Computed values

Ta5Ge3B (space group #193) was studied in r²SCAN, where its perceptual lightness L* equals 78, its a* value equals 0.00, its CIELAB yellow-blue coordinate b* equals 4 and its CIELAB chroma C* equals 4.

Interstitial F in amorphous SiO2 was studied in HSE06 (remark: this method missed its lab check; a learned potential made the glass; HSE06 spreads holes too much in silica; only 3 of 6 sites gave a value), where its site-to-site standard deviation of the vertical transition level (0 → -1) relative to the valence band maximum equals 0.56 eV.

NaSbTe2 (space group #1) (58% unlike-species pairs, P1 ordering) was studied in HSE06, where its calculated electronic band gap equals 1.13 eV. Measurements on NaSbTe2 (alloy, Fm-3m) find a band gap of 0.47 eV.

ZnAl2SiP4 (space group #121) (cell parameters taken from ZnGa2SiP4) was studied in HSE06, where its lowest optical phonon frequency at Γ (imaginary shown as negative) equals 122.0 1/cm.